r2SCAN + spin-orbit coupling run on Sn3S4 (No. 166), hole transport (remark: The undoped crystal's own electrons and holes change the coefficient by 10 μV/K or more up to 10²¹ per cm³ at 300 K, up to 10²¹ at 600 K and up to 10²¹ at 900 K, and the second set's often at heavier doping and lower temperature too. Those values hang on the overlap, and on giving electrons and holes the same relaxation time. r2SCAN can close a real gap. HSE06 gives these bands no gap) finished: maximum PF/τ at 300 K = 2.9 ×10¹⁰ W/(m K² s), maximum PF/τ at 600 K = 2.4 ×10¹⁰ W/(m K² s), maximum PF/τ at 900 K = 5.4 ×10¹⁰ W/(m K² s)
HSE06 + spin-orbit coupling run on SrSb2O4 (C2/m), electrons finished: maximum power factor per unit relaxation time (PF/τ) for Seebeck magnitudes ≥ 100 μV/K at 300 K = 9.7 ×10¹⁰ W/(m K² s)
r2SCAN with HSE06 band edges run on Sr2CuO2Br (No. 166), F atom occupying an O lattice site (F_{O}), defect formation energy minimized over growth conditions finished: formation energy (EF = Eg/2) = 1.97 eV
EAM (force field) run on MgPd5 (No. 65), biaxial ε∥ = +2.4%, (001) plane finished: lowest Γ-point phonon frequency excluding acoustic modes (imaginary reported as negative) = 82.82 cm^-1
r2SCAN+rVV10 with HSE06 band edges run on SrTeSe2 (No. 6), Cl atom occupying a Se lattice site (Cl_{Se}), 2c site at fractional coordinates (0.51, 0.25, 0.14), growth optimized for forming this defect finished: formation energy (EF = Eg/2) = 0.77 eV
r2SCAN shifted to the HSE06 gap run on LiRhP4O12 (No. 15) finished: n∞ = 1.71, electronic part of the relative permittivity (εel) = 2.93, real part of the complex refractive index at 589 nm = 1.74, zero-frequency electronic birefringence Δn(0) = 0.052, optical anisotropy Δn (589 nm) = 0.061, constringence = 40
r2SCAN meta-GGA run on Ag8Au2Zn (C2/m) finished: formation energy = -0.04 eV/atom
r2SCAN+rVV10 run on Ho5Pt2Bi (No. 140) finished: spectral width of the hyperbolic region = 0.00 eV, chroma C* = 10, L* = 73, red–green coordinate a* = 6, b* color value (+ yellow, − blue) = 8, smallest principal plasma frequency ħω_p = 2.01 eV
r2SCAN meta-GGA run on Pt3AuB (R-3m) finished: ηQ(B) = 0.00
r2SCAN+rVV10 run on CrTi2Se6 (No. 12) finished: elastic constant C11 = 42.7 GPa, elastic constant C12 = 22.5 GPa, elastic constant C13 = 37.7 GPa, elastic constant C22 = 110 GPa, elastic constant C23 = 21.8 GPa, elastic constant C33 = 60.0 GPa
r2SCAN meta-GGA run on Sr2AgSn6 (No. 38) finished: ρλ along the worst axis = 138 ×10⁻¹⁶ Ω m²
r2SCAN+rVV10 run on Tl5YBr8 (P1) finished: E above hull = 36 meV atom⁻¹, energy of cohesion = 3.28 eV/atom, calculated density = 6.43 g/cm3, heat of formation with spin-orbit effects included = -1.216 eV/atom
r2SCAN meta-GGA run on Ni3Pd11Sb2 (No. 59) (remark: the magnetic order is undecided) finished: magnetic moment = 0.15 μ_B/atom
r2SCAN + spin-orbit coupling run on AgIn5Te8 (No. 111), n-type carriers (remark: The undoped crystal's own electrons and holes change the coefficient by 10 μV/K or more up to 10¹⁸ per cm³ at 900 K, and the second set's often at heavier doping and lower temperature too. Those values hang on the gap, and on giving electrons and holes the same relaxation time. r2SCAN usually makes a gap too narrow. HSE06 gives these bands a gap of 0.90 eV) finished: thermoelectric power at 900 K and a carrier density of 1e+18 cm⁻³ = -354 μV/K, thermoelectric power at 900 K and a carrier density of 1e+19 cm⁻³ = -328 μV/K, thermoelectric power at 900 K and a carrier density of 1e+20 cm⁻³ = -191 μV/K, thermoelectric power at 900 K and a carrier density of 1e+21 cm⁻³ = -92 μV/K
r2SCAN meta-GGA run on Ti5Si3C (No. 193), (10-12) facet finished: surface formation energy = 2.21 J/m2
r2SCAN meta-GGA run on CsRbPdH4 (No. 118) finished: atomic volume = 22.9 Å³/atom
r2SCAN meta-GGA run on UFe3B2 (No. 191) finished: phonon contribution to the Helmholtz free energy (T = 50 K) = 56 meV atom⁻¹, phonon contribution to the Helmholtz free energy (T = 100 K) = 54 meV atom⁻¹, phonon contribution to the Helmholtz free energy (T = 200 K) = 42 meV atom⁻¹, phonon contribution to the Helmholtz free energy (T = 298 K) = 21 meV atom⁻¹, phonon contribution to the Helmholtz free energy (T = 600 K) = -79 meV atom⁻¹, phonon contribution to the Helmholtz free energy (T = 1000 K) = -268 meV atom⁻¹
HSE06 hybrid DFT run on TiV3 (No. 63), (001) facet, t_film = 10.5 Å (remark: doubtful: it includes the strain energy of another functional's geometry) finished: surface formation energy = 2.30 J/m2
r2SCAN meta-GGA run on Rb3YTa2O8 (No. 164) finished: effective mass of conduction electrons within the a–b plane = 0.47 mₑ, conduction-band effective mass along c = 0.58 mₑ
MACE-MPA-0 (machine-learned potential) run on InTaO4 (No. 65), fixed GaTaO4 cell finished: lowest Γ-point phonon frequency excluding acoustic modes (imaginary reported as negative) = -123.8 cm^-1
r2SCAN meta-GGA run on Hf3VRh2 (No. 123) finished: DOS at the Fermi level = 0.68 per eV per atom
r2SCAN+D4 run on TeO2 (P21/m), (001) surface finished: surface formation energy = 0.19 J/m2
r2SCAN meta-GGA run on ScGaAl2O6 (No. 15), evaluated at temperature T = 600 K finished: ω at 50% κph accumulation (100 nm grains) = 98 cm^-1, ω at 90% κph accumulation (100 nm grains) = 416 cm^-1
r2SCAN meta-GGA run on bütschliite K2Ca(CO3)2 finished: modulus of rigidity (G) = 24.0 GPa, modulus of elasticity = 62.6 GPa, negative ratio of transverse to axial strain = 0.30, calculated density = 2.63 g/cm3, bulk modulus (K) = 48.0 GPa, AU = 2.2; vs measured: density 2.61 g/cm³ (bütschliite, X-ray density), bulk modulus 48.8 GPa (single crystal, 298 K, single-crystal synchrotron XRD in helium to 6 GPa)